First-principles data

1. CdBeTe2 (space group I-42d), Te vacancy: DD-RSH-CAM (remark: further charges may be stable) (2+/0) CTL above the VBM 0.95 eV, (2+/0) CTL below the CBM 2.06 eV, (0/2-) CTL above the VBM 2.33 eV, (0/2-) CTL below the CBM 0.68 eV
2. Ta3S4 (space group P6_3/m, #176): DFT-r2SCAN vibrational Helmholtz free energy at 50 K 43 meV/atom, vibrational Helmholtz free energy at 100 K 40 meV/atom, vibrational Helmholtz free energy at 200 K 26 meV/atom, vibrational Helmholtz free energy at 298 K 3 meV/atom, vibrational Helmholtz free energy at 600 K -110 meV/atom, vibrational Helmholtz free energy at 1000 K -318 meV/atom
3. perovskite potassium zinc trifluoride (space group Pm-3m, #221): BLYP elastic stiffness c33 108 GPa, elastic stiffness c44 31.2 GPa, elastic stiffness c66 31.2 GPa [lab value: C44 = 38.1 GPa]
4. hafnium zirconate (space group Pc, #7), interstitial hydrogen neighboring a substitutional tantalum impurity at the hafnium site, ordered alloy structure: DFT-HSE06 binding energy E_b for Fermi level at the host's own trapped hole's level (energy cost of separating the pair) -0.12 eV, binding energy E_b for E_F at midgap (energy cost of separating the pair) -0.12 eV, binding energy E_b for neutral defects (energy cost of separating the pair) 2.24 eV
5. Ni5(TeO3)4Cl2 (space group C2/c, #15): DFT-HSE06 computed E_g^dir 4.30 eV, computed fundamental gap including spin–orbit effects 4.26 eV
6. MgMo4Ir5 (space group P4/mmm, #123): DFT-r2SCAN shear modulus G 158 GPa, modulus of elasticity in tension 398 GPa, lateral contraction ratio ν 0.26, density 15.4 g/cm3, bulk modulus (K) 271 GPa, A_U 0.57
7. KCd2MnBr8 (space group P-1, #2): r2SCAN+U+rVV10 energy above hull (E_hull) 107 meV/atom, density 4.31 g/cm3
8. BaCr6S8 (space group R-3, #148): DFT-r2SCAN Weiss constant θ -432 K
9. Sr2TcO4 (space group I4/mmm, #139): DFT-r2SCAN energy above hull (E_hull) 0.0 meV/atom, energy of cohesion 5.65 eV atom⁻¹, density 5.73 g/cm3
10. TaCoZn2 (space group P4mm): DFT-r2SCAN reflectance at 450 nm 44 %, reflectance at 550 nm 51 %, reflectance at 633 nm 53 %, reflectance at 650 nm 53 %
11. Ag4O(SeO4) (space group I-4): DD-r2SCANH with spin-orbit coupling DD-r²SCANH direct–fundamental gap difference E_g,dir − E_g 0.00 eV
12. lead monosulfide (space group P4/ncc, #130): DFT-r2SCAN largest principal effective mass of holes 2.21 m0, energy separation between the highest and second-highest valence bands at the VBM k-point 0.07 eV, smallest separation ΔE_min to the next band for near-edge hole states 0.00 eV, splitting between the spin-up and spin-down valence band maxima 0.00 eV [lab value: PbS (Fm-3m): hole mass = 0.1 m_e]
13. SrPd5As3 (space group Cmcm, #63): DFT-r2SCAN minimum Pd–As interatomic distance 2.39 Å, minimum Sr–As interatomic distance 3.35 Å
14. tetragonal Ti5Te4(110) on orthorhombic MgGeN2(010): r2SCAN+rVV10 with HSE06 band edges (remark: this method failed a lab check: a barrier's change between two metals on one substrate) electron barrier height 1.78 eV, hole barrier height 2.38 eV
15. Ra3HgGe2O8 (space group P-3m1): DFT-r2SCAN volume 17.0 Å^3/atom
16. Sc6Ru5Ga (space group Immm): DFT-r2SCAN minimum Sc–Ru interatomic distance 2.74 Å, minimum Sc–Ga interatomic distance 2.84 Å